{"formula": "tetragonal tin(II) fluoride", "sg": "#127", "xc": "r2SCAN+rVV10", "volume [Å³/atom]": 16.5, "expt.": "SnF2 (P212121): volume = 18.11 Å³/atom (diffraction)"}
{"formula": "PbGaB2O5F", "sg": "Pmn21", "xc": "DFT-PBE", "net magnetic moment [μB/atom]": 0.00}
{"formula": "rhombohedral MnFe2VO6", "sg": "#146", "xc": "DFT (r2SCAN)", "density [g/cm³]": 5.20, "energy above competing phases [meV/atom]": 22, "cohesive energy [eV/atom]": 5.46, "states at Fermi level [per eV per atom]": 0.23}
{"formula": "monoclinic Pb2TiReO6", "sg": "#12", "xc": "DFT (r2SCAN)", "density [g/cm³]": 9.91, "cohesive energy [eV/atom]": 5.45, "states at Fermi level [per eV per atom]": 0.047}
{"formula": "KCaCoH6", "sg": "F-43m", "xc": "DFT (r2SCAN)", "static dielectric constant": 9.5}
{"formula": "orthorhombic BiO(HCO2)", "sg": "#67", "xc": "hybrid DFT (HSE06)", "theoretical least direct gap [eV]": 3.70}
{"formula": "B1 lithium chloride", "case": "at 6 GPa", "xc": "DFT-PBEsol", "lattice constant a [Å]": 4.867, "density [g/cm³]": 2.442, "mean distance to the nearest neighbour [Å]": 2.434, "shortest distance from Li to its first shell of neighbours [Å]": 2.434, "longest distance from Li to its first shell of neighbours [Å]": 2.434, "change in volume [%]": -11.67, "expt.": "LiCl (cubic, Fm-3m) at ambient pressure: density = 2.07 g/cm³ (298 K); LiCl (rock-salt, Fm-3m) at ambient pressure: a = 5.14 Å (323 K, salt in PDMS foam, dry N2, partly dehydrated, in situ XRD)"}
{"formula": "hexagonal aluminum monotelluride", "sg": "#194", "xc": "vdW-DF3-opt2", "formation energy [eV/atom]": -0.37}
{"formula": "tetragonal ThMnAsN", "sg": "#129", "xc": "DFT (r2SCAN)", "density [g/cm³]": 8.20, "cohesive energy [eV/atom]": 5.64}
{"formula": "rock-salt BaO", "sg": "Fm-3m", "case": "at 3 GPa", "xc": "DFT-PBEsol", "bulk modulus [GPa]": 92, "expt.": "BaO (halite, Fm-3m) at ambient pressure: bulk modulus = 66.2 GPa (isothermal)"}
{"formula": "tetragonal ZrRuNiSi2", "sg": "#119", "xc": "LAK", "remark": "doubtful: it includes the strain energy of another functional's geometry", "formation energy [eV/atom]": -0.77}
{"formula": "KAuTe", "sg": "Pmma", "xc": "rev-vdW-DF2", "volume [Å³/atom]": 35.6, "expt.": "KAuTe (P63/mmc): volume = 30.36 Å³/atom (diffraction)"}
{"formula": "orthorhombic MnNi5Pd2", "sg": "#71", "xc": "DFT-PBE", "net magnetic moment [μB/atom]": 0.97}
{"formula": "c-boron arsenide", "case": "at 3 GPa", "xc": "LDA (VWN)", "theoretical band gap [eV]": 1.12, "expt.": "BAs (F-43m) at ambient pressure: band gap = 1.8 eV (approximate value)"}
{"formula": "tetragonal LAH", "sg": "#82", "xc": "DFT (r2SCAN)", "static dielectric constant": 3.6}
{"formula": "triclinic Ni2Mn3O8", "sg": "#2", "xc": "r2SCAN+U", "density [g/cm³]": 5.42, "energy above competing phases [meV/atom]": 27}
{"formula": "rhombohedral Na2Au3In", "sg": "#166", "xc": "DFT (r2SCAN)", "density [g/cm³]": 9.82, "energy above competing phases [meV/atom]": 15, "cohesive energy [eV/atom]": 2.85, "states at Fermi level [per eV per atom]": 0.29}
{"formula": "hexagonal Al3BC3", "sg": "#185", "xc": "DFT (r2SCAN)", "volume [Å³/atom]": 11.4}
{"formula": "monoclinic TaNbMo2", "sg": "#10", "xc": "DFT-PBEsol", "bulk modulus [GPa]": 237}
{"formula": "hexagonal SrPa2O6", "sg": "#193", "xc": "DFT (r2SCAN)", "density [g/cm³]": 6.74, "cohesive energy [eV/atom]": 7.17}
{"formula": "C6H3O2NCl2", "sg": "P21/m", "xc": "r2SCAN+D4", "theoretical band gap [eV]": 2.43}
{"formula": "CsCuHF5", "sg": "Ama2", "xc": "DFT (r2SCAN)", "volume [Å³/atom]": 16.2}
{"formula": "tetragonal RhPb6", "sg": "#123", "xc": "DFT (r2SCAN)", "volume [Å³/atom]": 28.1}
{"formula": "monoclinic LiBi3O6", "sg": "#14", "xc": "r2SCAN+D4", "density [g/cm³]": 9.01, "energy above competing phases [meV/atom]": 40}